First-principles data

Compound	Symmetry	Case	Functional	Remark	ΔEf [eV/atom]	expt.
trigonal AgRh2Ir3Sb4Te2Se6	P-3	-	LDA	-	-0.4	-
monoclinic Ca2N2S	C2/c	-	r²SCAN	-	-1.3	-
VNiRuGa	I-4m2	-	r²SCAN	-	-0.4	-
orthorhombic ZrAgInSn	Pmmm	-	r²SCAN	-	-0.3	-
rhombohedral KLi2P	R3m	-	PET-OMat-S (machine-learned potential)	-	-0.6	-
antifluorite Na2O	-	-	MS2	-	-1.2	formation enthalpy = -430.6 kJ/mol (C1 type, 298 K)
Ca3MnO4	C2/m	-	r2SCAN+U	-	-2.9	-
tetragonal Ta2Zr2In2AlGa	P4mm	1 + 1 superlattice	PET-OMAD-S (machine-learned potential)	-	-0.2	-
monoclinic NiMnSe4	P2/m	-	r2SCAN+rVV10	-	-0.5	-
orthorhombic TaSe5	Cmcm	-	r2SCAN+rVV10	-	-0.4	-
orthorhombic Ca2CrO4	Pna2_1	-	r2SCAN+U	-	-2.8	-
orthorhombic CaPdAl	Pnma	-	r²SCAN	-	-0.8	-
rhombohedral CaRhF6	R-3	-	HSE	-	-2.6	-
K12Ga5Ge7H41	Pm	-	r²SCAN	-	-0.2	-
W2AlRh	Pmm2	-	HSE	-	-0.1	-
beta-Ta2N	-	-	r²SCAN	-	-1.0	formation enthalpy = -270.7 kJ/mol (298.15 K, combustion bomb calorimetry)
orthorhombic SrCaSnO4	Cmcm	-	MACE-MPA-0 (machine-learned potential)	-	-2.5	-
hexagonal Sr4Ta2O9	P6_3/m	-	r²SCAN	-	-3.3	-
NaLa2TaO6	R3	-	r2SCAN+D3(BJ)-ATM	doubtful: it includes the strain energy of another functional's geometry	-3.3	-
tetragonal YLuH4	P4/nmm	2 + 2 superlattice	WC	-	-0.8	-
monoclinic RbLiInF5	C2/c	-	r²SCAN	-	-3.0	-
tetragonal BiCu2F8	I422	-	r²SCAN	-	-2.0	-
monoclinic TlGa(SeO4)2	C2/m	-	r²SCAN	-	-1.0	-
tetragonal Sr2IrC	I-42d	-	r²SCAN	-	-0.3	-
cubic Fr2NaAmBr6	Fm-3m	-	r2SCAN+rVV10	-	-1.9	-
monoclinic K2Ca2WO6	C2/m	-	r²SCAN	-	-2.6	-
Sc2Ta7O2	I4/mmm	-	r²SCAN	-	-1.1	-
cubic NbRu2In	Fm-3m	-	rSCAN	doubtful: it includes the strain energy of another functional's geometry	-0.4	-
triclinic LiCdBO3	P-1	-	r²SCAN	-	-2.1	-
scheelite-type CaWO4	-	-	BLYP	-	-2.8	formation enthalpy = -1645.2 kJ/mol (scheelite, 298.15 K)
monoclinic Yb5Ru2O12	C2/m	-	r²SCAN	-	-2.7	-
trigonal TaNb3S5Te3	P3m1	-	r2SCAN+D3(BJ)	-	-1.0	-